First-principles data

Q: What does DFT-r2SCAN give for the titanium tantalum aluminum carbide TiTaAlC in No. 187?
A: The absorption of a small sphere in water (400 to 700 nm) is 13 μm²/μm³ and the absorption of a small sphere in water (700 to 1350 nm) is 5.4 μm²/μm³.

Task: estimate the r2SCAN with HSE06 band edges result for the crystalline TaWN2/amorphous HfO2 interface, interfacial oxygen 4.5 nm⁻² (remark: a learned potential made the glass; doubtful).
Answer: hole barrier 3.442 eV

Task: estimate the DFT-r2SCAN result for the Y-Ir-Ag compound Y6Ir5Ag in No. 71.
Answer: interband ε2 (3 eV) 8.8 and interband ε2 (5 eV) 11

Task: estimate the DFT-PBEsol result for the rubidium potassium niobium oxide Rb2KNbO4 in No. 121.
Answer: formation energy -2.19 eV/atom

Q: What does r2SCAN+rVV10 give for Cs2Nb3O5Cl7 in C2/c?
A: The mean phonon frequency (Cs) is 56 cm-1, the mean phonon frequency (Nb) is 240 cm-1, the mean phonon frequency (O) is 419 cm-1 and the mean phonon frequency (Cl) is 168 cm-1.

Q: What does r2SCAN+D4 give for TeO2 in Fm-3m?
A: The volume is 12.6 Å³/atom.
In experiments on TeO2 (P41212), the volume is 14.66 Å³/atom (diffraction).

Task: estimate the DFT-r2SCAN result for the Mg-Au-In compound MgAuIn in No. 189.
Answer: electrons per atom (filled shells, Au 5d) 9.7, band centre from the Fermi level (filled shells, Au 5d) -5.20 eV, electrons per atom (filled shells, In 5s) 1.5, band centre from the Fermi level (filled shells, In 5s) -5.36 eV, electrons per atom (filled shells, In 5p) 2.5 and band centre from the Fermi level (filled shells, In 5p) -3.32 eV

Q: What does vdW-DF2 give for Au substituting for Zn (site 4 of 5) in Sr2PtZn7 in C222 (1 in 21)?
A: The density of states within about 0.4 eV of the Fermi level is 0.448 states/eV per atom.

Task: estimate the DFT-r2SCAN result for Sr2Cu3AgSn4 in P-4m2.
Answer: states at Fermi level with spin-orbit coupling 0.38 per eV per atom

Q: What does r2SCAN+rVV10 give for C12H12Eu2O16 in No. 2?
A: The elastic constant (C45) is 9.0 GPa, the elastic constant (C46) is 8.9 GPa and the elastic constant (C56) is 5.3 GPa.

Task: estimate the r2SCAN+rVV10 shifted to the HSE06 gap result for C15H15Cl2N3O4 in No. 2.
Answer: refractive index at long wavelengths 1.72, electronic permittivity 2.97, refractive index at 589 nm 1.76, birefringence at long wavelengths 0.335, birefringence at 589 nm 0.374 and Abbe number 26

Task: estimate the r2SCAN+rVV10 result for the barium cerium gold selenide BaCeAuSe3 in No. 63.
Answer: field gradient Vzz (Ba) -2.12 ×10²¹ V/m², field gradient's asymmetry (Ba) 0.71, quadrupole coupling size (Ba) 12.1 MHz and highest NQR line (Ba) 6.55 MHz

Task: estimate the r2SCAN+rVV10 result for cubic InAs(100) covered by cubic PbS(100).
Answer: work of separation 0.705 J/m², shortest distance across 2.75 Å and interface dipole -0.486 eV

Q: What does DFT-r2SCAN give for Sr3TiGeO7 in No. 107?
A: The static dielectric constant is 41.6.

Q: What does r2SCAN-L give for Ca2FeO2F2 in No. 139 (remark: doubtful: it includes the strain energy of another functional's geometry)?
A: The formation energy is -2.97 eV/atom.

Q: What does r2SCAN+U give for cobalt nickel pyrophosphate (NiCoP2O7) in No. 5?
A: The theoretical least direct gap is 3.78 eV.

Task: estimate the r2SCAN+D3(BJ) result for 1T-vanadium(IV) telluride (-4.5% biaxial strain in the (0001) plane, other dimensions held).
Answer: lowest optical phonon at the zone centre (negative if imaginary) 95.78 cm⁻¹

Task: estimate the DFT-r2SCAN result for the Nb-Pd-Pt compound NbPd5Pt6 in No. 71 (remark: metallic, and in good metals electrons carry most of the heat).
Answer: bulk over shear modulus 3.13, longitudinal sound speed 4.50 km/s, transverse sound speed 2.13 km/s, mean sound speed 2.40 km/s, Debye temperature 288 K and minimum lattice thermal conductivity 0.79 W/(m K)

Q: What does r2SCAN + spin-orbit coupling give for the Pd-Ni-Ga compound Pd2NiGa in No. 69?
A: The orbital moments (spins along b, Ni) is 0.047 μB.

Task: estimate the HSE06 + spin-orbit coupling result for BaP2 in P21/c.
Answer: undoped Seebeck coefficient (600 K) -390 μV/K and undoped Seebeck coefficient (900 K) -270 μV/K

Task: estimate the r2SCAN+rVV10 shifted to the HSE06 gap result for the potassium silver bromide KAgBr4 in No. 15.
Answer: refractive index at 589 nm (along b) 1.94, refractive index at 589 nm (along c) 1.58 and refractive index at 589 nm (perpendicular to the bc plane) 3.34

Q: What does DFT-r2SCAN give for the gold aluminum germanide Au2Al3Ge in No. 224?
A: The volume is 18.4 Å³/atom.

Task: estimate the DFT-r2SCAN result for Zr3CoNiIrAl3 in No. 174.
Answer: elastic constant (C11) 242 GPa, elastic constant (C12) 81.5 GPa, elastic constant (C13) 139 GPa, elastic constant (C33) 176 GPa and elastic constant (C44) 106 GPa

Q: What does DFT-r2SCAN give for ZnInPS in R3m?
A: The rms displacement along one axis at 0 K (Zn) is 0.050 Å, the rms displacement along one axis at 0 K (In) is 0.041 Å, the rms displacement along one axis at 0 K (P) is 0.049 Å and the rms displacement along one axis at 0 K (S) is 0.051 Å.

Q: What does DFT-r2SCAN give for As_{O} in O0.6667Si0.3333 glass (mean over sites) (remark: the same calculation in HSE06 failed its lab check; a learned potential made the glass)?
A: The transition level above valence band (+1/0) is 1.77 eV and the transition level above valence band (0/-1) is 4.18 eV.

Q: What does r2SCAN + spin-orbit coupling give for holes in the valence band of strontium scandium tantalum sulfide Sr2ScTaS6 in No. 14 (remark: The undoped crystal's own electrons and holes change the coefficient by 10 μV/K or more up to 10¹⁸ per cm³ at 900 K, and the second set's often at heavier doping and lower temperature too. Those values hang on the gap, and on giving electrons and holes the same relaxation time. r2SCAN usually makes a gap too narrow. HSE06 gives these bands a gap of 1.62 eV)?
A: The Seebeck coefficient at 900 K (doping 1e+18 per cm³) is 606 μV/K, the Seebeck coefficient at 900 K (doping 1e+19 per cm³) is 501 μV/K, the Seebeck coefficient at 900 K (doping 1e+20 per cm³) is 311 μV/K and the Seebeck coefficient at 900 K (doping 1e+21 per cm³) is 156 μV/K.

Task: estimate the DFT-r2SCAN result for Ag3AuS2 in R32.
Answer: highest polar longitudinal frequency 353 cm-1

Q: What does r2SCAN+D3(BJ) give for Ga6Se5S in No. 156 (at 1.5 GPa)?
A: The lattice constant a is 3.699 Å, the lattice constant c is 23.26 Å, the density is 5.092 g/cm³, the mean distance to the nearest neighbour is 2.414 Å, the shortest distance from Se to its first shell of neighbours is 2.433 Å and the longest distance from Se to its first shell of neighbours is 2.436 Å.

Task: estimate the DFT-r2SCAN result for Mg2As2O5 in No. 2.
Answer: distance to the next valence band 0.39 eV

Q: What does HSE06 + spin-orbit coupling give for electrons in Ca(HF2)2 in Fddd?
A: The Seebeck coefficient at 900 K (doping 1e+18 per cm³) is -564 μV/K, the Seebeck coefficient at 900 K (doping 1e+19 per cm³) is -367 μV/K and the Seebeck coefficient at 900 K (doping 1e+20 per cm³) is -180 μV/K.

Q: What does DFT-HSE06 give for the V_{Ti}–F_{O} complex in anatase (titanium(IV) oxide) (remark: the host may rearrange around F_O–v_Ti(+2); the host may rearrange around F_O–v_Ti(+1))?
A: The transition level above valence band (+2/+1) is 0.77 eV and the transition level below conduction band (+2/+1) is 2.88 eV.

Q: What does r2SCAN with HSE06 band edges give for V_{Ti} in BST 50/50 (BaSrTi2O6) in No. 107 (remark: By its imaginary polar vibration the perfect crystal would distort at 0 K, and these numbers are for the undistorted form)?
A: The unpaired electrons (charge +2) is 0.00, the unpaired electrons (charge +1) is 1, the unpaired electrons (charge 0) is 0.00 and the unpaired electrons (charge -4) is 0.00.